First-principles data

Calculations on YLu5Ru4Ni2 (I4/mmm) (P = 4.5 GPa) with GGA-PBEsol yield a mean atomic volume of 17.2 A^3/atom.

With MS1, we obtain for Ba2IrH5 (I4mm) a mean atomic volume of 16.4 A^3/atom.

With r2SCAN+D3(BJ)-ATM+SOC, we obtain for AgAuBr4 (C2/c) a mean atomic volume of 28.2 A^3/atom.

Calculations on CuZnF4 (Cmmm) with r2SCAN+U yield a mean atomic volume of 11.3 A^3/atom.

Calculations on Sn12PoS23 (R3) with HSE06+D3 yield a mean atomic volume of 22.4 A^3/atom.

With r²SCAN, we obtain for La2Rh5Cu2In (P4/mbm) a mean atomic volume of 17.4 A^3/atom.

With r²SCAN, we obtain for MgHf2C (R-3m) a mean atomic volume of 18.0 A^3/atom.

With GGA-PBEsol, we obtain for AlN (Fm-3m) a mean atomic volume of 8.3 A^3/atom. Measurements on AlN (P63mc) find a volume of 10.43 Å³/atom (diffraction).

Calculations on Co2NiCu3 (P3m1) with EAM (force field) yield a mean atomic volume of 11.5 A^3/atom.

Calculations on HfMoN2 (P-6m2) (at 12 GPa) with PET-OMat-S (machine-learned potential) yield a mean atomic volume of 10.7 A^3/atom.

With PET-MAD-S 1.6 (machine-learned potential), we obtain for ZnN6 (C2) a mean atomic volume of 14.4 A^3/atom.

Calculations on Ga2In2B2AsSb5 (Pmm2) (P = 4.5 GPa) with PET-OMAD-S (machine-learned potential) yield a mean atomic volume of 23.7 A^3/atom.

Calculations on Ti4InC2Te (P-6m2) with r²SCAN yield a mean atomic volume of 15.1 A^3/atom.

With r²SCAN, we obtain for AgPtAu6 (I4/mmm) a mean atomic volume of 17.2 A^3/atom.

With r²SCAN, we obtain for 312 MAX phase Ti3GeC2 a mean atomic volume of 12.3 A^3/atom.

Calculations on Sr2Si5N8 (Cc) with r2SCAN+rVV10 yield a mean atomic volume of 12.4 A^3/atom.

Calculations on WS3 (Pm-3m) with GGA-PBEsol yield a mean atomic volume of 25.0 A^3/atom.

With GGA-PBEsol, we obtain for AgNa2Cl3 (P-3m1) a mean atomic volume of 21.3 A^3/atom.

With PET-OMAD-S (machine-learned potential), we obtain for ordered MgSn0.5Si0.5N2 (I-42m) (P = 5 GPa) a mean atomic volume of 11.8 A^3/atom.

Calculations on Na2PdC2 (P-3m1) (-2.4% [0001] uniaxial strain) with PET-MAD-S 1.6+D3(BJ) (machine-learned potential) yield a mean atomic volume of 17.1 A^3/atom.

Calculations on C30H28S2 (P-1) with r2SCAN+rVV10 yield a mean atomic volume of 9.6 A^3/atom. When C30H28S2 (P-1) is measured, the volume is 9.23 Å³/atom (123 K, diffraction).

Calculations on TlTmS2 (R-3m) with r2SCAN+rVV10 yield a mean atomic volume of 24.9 A^3/atom.

Calculations on KCrO3F (P1) with HSE06+D3 yield a mean atomic volume of 15.9 A^3/atom.

Calculations on HgIn4P4S (R3m) with r2SCAN+rVV10 yield a mean atomic volume of 25.5 A^3/atom.

With SG4, we obtain for Li2ZnBr2I2 (P1) (+1% uniaxial strain along [010]) a mean atomic volume of 30.7 A^3/atom.

Calculations on RbCoTiSe3 (P21/m) with r²SCAN yield a mean atomic volume of 24.6 A^3/atom.

Calculations on C10H6Ga2F4N4 (C2/m) with rVV10 yield a mean atomic volume of 11.8 A^3/atom.

With HSE06, we obtain for PdAuIn4 (P4/mmm) a mean atomic volume of 22.7 A^3/atom.

With r²SCAN, we obtain for BiB3O6 (Pca21) (without spin polarization) a mean atomic volume of 8.9 A^3/atom. Measurements on BiB3O6 (C2) find a volume of 11.13 Å³/atom (diffraction).

Calculations on CaC4O4 (I41/amd) (-1.6% [100] uniaxial strain) with CHGNet 0.3.0 (machine-learned potential) yield a mean atomic volume of 13.7 A^3/atom.

Calculations on Sr2Ga3Si4 (P21/m) with r²SCAN yield a mean atomic volume of 21.9 A^3/atom.

Calculations on ScAl4As5 (I-4) with GFN1-xTB (tight binding) yield a mean atomic volume of 20.8 A^3/atom.